Sr₂Co(BO₃)₂ (C2/m); r²SCAN+U; one-dimensional r.m.s. amplitude of vibration of strontium atoms at 298 K 0.082 angstrom; one-dimensional r.m.s. amplitude of vibration of cobalt atoms at 298 K 0.077 angstrom; one-dimensional r.m.s. amplitude of vibration of boron atoms at 298 K 0.074 angstrom; one-dimensional r.m.s. amplitude of vibration of oxygen atoms at 298 K 0.089 angstrom
URuSb (uranium ruthenium antimonide) (P6̄2m); r²SCAN; Sb 5s PDOS per atom integrated over occupied states 1.4; occupied Sb 5s band center relative to the Fermi level -10.30 eV; Sb 5p PDOS per atom integrated over occupied states 3.1; occupied Sb 5p band center relative to the Fermi level -3.87 eV
CsK2AsS4 (I-42m); r²SCAN+rVV10; distance to the convex hull 69 meV atom⁻¹; crystal binding energy relative to isolated atoms 3.25 eV/atom; mass density 2.63 g/cm3
mitrofanovite Pt₃Te₄, (0001)-oriented surface; r²SCAN; r²SCAN adsorption energy of COOH 0.21 eV
Cd₆HgTe₇ (cadmium mercury telluride) (R3m); PET-OMAD-S+D3(BJ) (machine-learned potential); cell volume per atom 33.0 A^3/atom
Sc6SiGeS4 (Pmmm), 1 + 1 superlattice; TM; density of states N(E) averaged over approximately E_F ± 0.4 eV 0.320 states/eV per atom
MgNa₂SnSe₄ (magnesium sodium tin selenide) (I4̄), in the MgAg₂SnSe₄ lattice; GGA-PBEsol (remark: doubtful); hole eff. mass (directional harmonic avg.) 0.697 mₑ
La₅SbTe₅ (C2/m); r²SCAN+rVV10; Fermi-level density of states g(E_F) in the presence of SOC 0.37 per eV per atom
WMnPt2 (P4/mmm); r²SCAN; formation enthalpy -0.45 eV/atom
CaHgF₄ (calcium mercury fluoride) (P4/mmm); HSE; formation enthalpy -2.79 eV/atom
SrMg(100) grown on FePt(001); r²SCAN+rVV10; work of separation per unit area 3.42 J/m^2; shortest distance across the interface 2.52 angstrom; contact potential difference Φ(SrMg) − Φ(FePt) -1.70 eV
CuGe₂SSe₂ (Imm2); r²SCAN; mass density 5.836 g/cm3; mean NN distance 2.609 angstrom; lattice parameter along the a axis 3.797 angstrom; unit-cell parameter b 5.280 angstrom; lattice parameter c 11.32 angstrom; Cu-site bond length averaged over the 6 nearest neighbours 2.636 angstrom
trigonal GeO₂(101̄0) grown on trigonal Si₃N₄(101̄0); r²SCAN+rVV10; work of separation per unit area 3.04 J/m^2; shortest distance across the interface 1.62 angstrom; interfacial dipole shift -0.384 eV
CuBi₂F₈ (copper bismuth fluoride) (C2/m); MGGAC; calculated E_gap 1.47 eV
wolframite-type magnesium tungstate (P2/c), hydrogen at an interstitial site (Hᵢ); DD-RSH-CAM (remark: further charges may be stable); trap level E_t − E_v (+/0) 4.64 eV; trap depth E_c − E_t (+/0) 1.53 eV
lanthanum niobate (I4₁/a), -0.8% isotropic strain within the (001) plane; GGA-PBEsol; lowest Γ-point phonon frequency excluding acoustic modes (imaginary reported as negative) 71.78 cm^-1; orientationally averaged electronic relative permittivity ε_r,∞ 4.780; mean long-wavelength refractive index 2.186; birefringence (n_e − n_o) -0.043 [experiment: unstrained LaNbO4 (fergusonite, C2/c): refractive index = 2.077 (single crystal, least principal value)]
C11H10Cl2N4OZn (Fdd2); r²SCAN; powder d_eff 1.83 pm/V; d_max for E(2ω) ∥ E(ω) 2.81 pm/V; Miller's delta 0.348 pm/V
Ag2InGaTe2Se2 (C2); r²SCAN+rVV10; EFG tensor eigenvalue V_zz for In 1.64 ×10²¹ V/m²; η_Q(In) 0.52; magnitude of the In quadrupole coupling constant 30.5 MHz; In NQR frequency ν_NQR (highest line) 4.98 MHz; EFG tensor eigenvalue V_zz for Ga -0.37 ×10²¹ V/m²; η_Q(Ga) 0.79
C6H2Ag2N2O4 (P43); r²SCAN+rVV10; bulk modulus B 38 GPa
Sc3AgC (Imma); r²SCAN; 400–700 nm absorption cross section per volume of a sphere in water in the small-particle limit 16 μm²/μm³; 700–1350 nm absorption cross section per volume of a sphere in water in the small-particle limit 7.3 μm²/μm³
Hf₀.₅₅Si₀.₃₅Al₀.₁OxNy glass (N/(N+O) = 0.38); r²SCAN with HSE06's shift (remark: a learned potential made the glass); calculated Tauc gap energy E_T 4.027 eV; optical constant n at 633 nm 2.124
Mn2CoNi12 (C2/m); r²SCAN; density of states N(E) averaged over approximately E_F ± 0.4 eV 0.965 states/eV per atom; degree of spin polarisation around E_F -65.96 %; maximum site-projected spin moment 3.518 μ_B; E_mix (ref. CoNi₄ and MnNi₄, both R3̄m) -32.87 meV atom⁻¹
Rh2MnSi (Fm-3m); r²SCAN; shear modulus of elasticity 73 GPa
SrMgAsO4F (C2/c); r²SCAN+D3(BJ)-ATM (remark: doubtful); hole eff. mass (directional harmonic avg.) 4.311 mₑ
Ba₂Ni₃F₁₀ (barium nickel fluoride) (C2/m); r²SCAN+U; cell volume per atom 13.4 A^3/atom [experiment: volume = 13.36 Å³/atom (diffraction)]
FeCo4Ni7 (P-1), (001) surface, 18.0 Å film; r²SCAN+rVV10; work function φ 5.04 eV
Al₀.₉La₀.₁O₁.₅–InGaAs₂ interface; r²SCAN with hybrid band edges (remark: a learned potential made the glass; this method failed its lab check); electron barrier height 2.907 eV; hole barrier height 3.636 eV
Zr₆CoIn₂ intermetallic (P6̄2m); r²SCAN (remark: metallic, and in good metals electrons carry most of the heat); bulk modulus divided by modulus of rigidity 2.04; longitudinal acoustic velocity 4.93 km s⁻¹; shear wave velocity 2.68 km s⁻¹; mean acoustic wave velocity 2.99 km s⁻¹; characteristic Debye temperature Θ 320 K; minimum lattice thermal conductivity 0.74 W m-1 K-1
InAl₅PAs₅ (P3m1); r²SCAN; cell volume per atom 23.3 A^3/atom
K₂Tl₂PtO₆ (potassium thallium platinum oxide) (C2/m); r²SCAN shifted to the HSE06 gap; long-wavelength index of refraction 2.20; high-frequency dielectric constant ε_∞ 4.85; real refractive index (589 nm) 2.34; long-wavelength birefringence 0.351; refractive-index anisotropy at 589 nm 0.456; direct absorption edge (α = 1 μm⁻¹) 2.98 eV
AgVO₃·H₂O (Pnma), carbon-on-oxygen substitution (C(O)), growth environment most conducive to this defect, lattice site 4c (0.12, 0.25, 0.95); r²SCAN+rVV10 with HSE06 band edges; formation energy with the Fermi level at midgap 7.03 eV
Fe₃Ni₆Ga intermetallic (P2₁/m); r²SCAN; Ga 4p PDOS per atom integrated over occupied states 2.7; occupied Ga 4p band center relative to the Fermi level -4.49 eV